In the gas phase, arsenic (As) has an electron affinity of 0.80 eV as a free atom.

For selenium (Se), the electron affinity is 2.02 eV.

The electron affinity of bromine (Br) is 3.36 eV.

What is the electron affinity of krypton (Kr)? It is zero or negative, since the atom doesn't bind an extra electron.

Tables give the electron affinity of rubidium (Rb) as 0.49 eV.

Tables give the electron affinity of strontium (Sr) as 0.052 eV.

The element yttrium (Y) has an electron affinity of 0.31 eV.

The electron affinity of zirconium (Zr) is 0.43 eV.

The electron affinity of niobium (Nb) is 0.92 eV.

In the gas phase, molybdenum (Mo) has an electron affinity of 0.75 eV as a free atom.